Calculated properties

CuZr₂Sb₃ (P4̄m2, #115) was studied in r2SCAN, at 300 K with vibrations, where its equilibrium volume at room temperature (r2SCAN + phonons) equals 22.43 Å3/atom. Measurements on CuZr2Sb3 (P-4m2) find a volume of 22.51 Å³/atom (diffraction).